1. Ga₈P₆AsSb in Amm2, no. 38, neutral gallium monovacancy (next to 3 P and 1 Sb), 32-atom cell: MS-B86bl calculated widest band gap in the vicinity of the Fermi level 0.641 eV, calculated gap between the highest occupied and lowest unoccupied levels 0.000 eV
2. CSiO₄ in P2₁, no. 4: DFT-PBEsol calculated widest band gap in the vicinity of the Fermi level 6.245 eV, calculated gap between the highest occupied and lowest unoccupied levels 6.245 eV
3. α-PbO2-type GeO2 in Pbcn, P substituting for Ge, 1 in 8: GAM calculated widest band gap in the vicinity of the Fermi level 1.762 eV, calculated gap between the highest occupied and lowest unoccupied levels 0.000 eV [experiment: undoped GeO2 (rutile, P42/mnm): band gap 4.6 eV (single crystal, spectroscopic ellipsometry)]
4. Fr₂HCl in R3̄m, no. 166: DFT-HSE06 calculated widest band gap in the vicinity of the Fermi level 3.808 eV, calculated gap between the highest occupied and lowest unoccupied levels 3.808 eV
5. CuGaSnSe₄ (copper gallium tin selenide) in I4̄, no. 82: rev-vdW-DF2 calculated widest band gap in the vicinity of the Fermi level 0.460 eV, calculated gap between the highest occupied and lowest unoccupied levels 0.460 eV [experiment: CuGaSnSe4 (tetragonal): band gap 1.42 eV]
6. Mg₂Si (magnesium silicide) in Fm3̄m, no. 225: HSE06@PBE calculated widest band gap in the vicinity of the Fermi level 0.609 eV, calculated gap between the highest occupied and lowest unoccupied levels 0.609 eV [experiment: band gap 0.77 eV (antifluorite, 0 K)]
7. ScSb₃S₆ in P2₁/m, no. 11, chlorine substituting for sulfur (site 4 of 6), 1 in 24: r2SCAN+D3(BJ) calculated widest band gap in the vicinity of the Fermi level 0.885 eV, calculated gap between the highest occupied and lowest unoccupied levels 0.000 eV
8. Ta₃O₇F in Cmmm, no. 65, sulfur substituting for oxygen (site 3 of 3), 7.14% S: mBJ calculated widest band gap in the vicinity of the Fermi level 2.877 eV, calculated gap between the highest occupied and lowest unoccupied levels 2.877 eV
9. Hf₂Zr₂S₃Se₅ in P1, no. 1: TASK calculated widest band gap in the vicinity of the Fermi level 1.096 eV, calculated gap between the highest occupied and lowest unoccupied levels 1.096 eV
10. Sc₂I₃ (scandium iodide) in C2/m, no. 12: r2SCAN+rVV10 calculated widest band gap in the vicinity of the Fermi level 0.510 eV, calculated gap between the highest occupied and lowest unoccupied levels 0.510 eV
11. Mg₃VO₄ (magnesium vanadium oxide) in P2/c, no. 13, neutral lithium at an interstitial site, 32-atom cell: DFT-HSE06 (remark: doubtful) calculated widest band gap in the vicinity of the Fermi level 2.612 eV, M_tot per cell 0.250 Bohr magnetons, largest single-site spin moment (m_max) 2.738 Bohr magnetons
12. BeAl₂Te₄ (beryllium aluminum telluride) in I4̄, no. 82, neutral beryllium monovacancy, 35-atom cell: DFT-r2SCAN calculated widest band gap in the vicinity of the Fermi level 1.979 eV, calculated gap between the highest occupied and lowest unoccupied levels 0.000 eV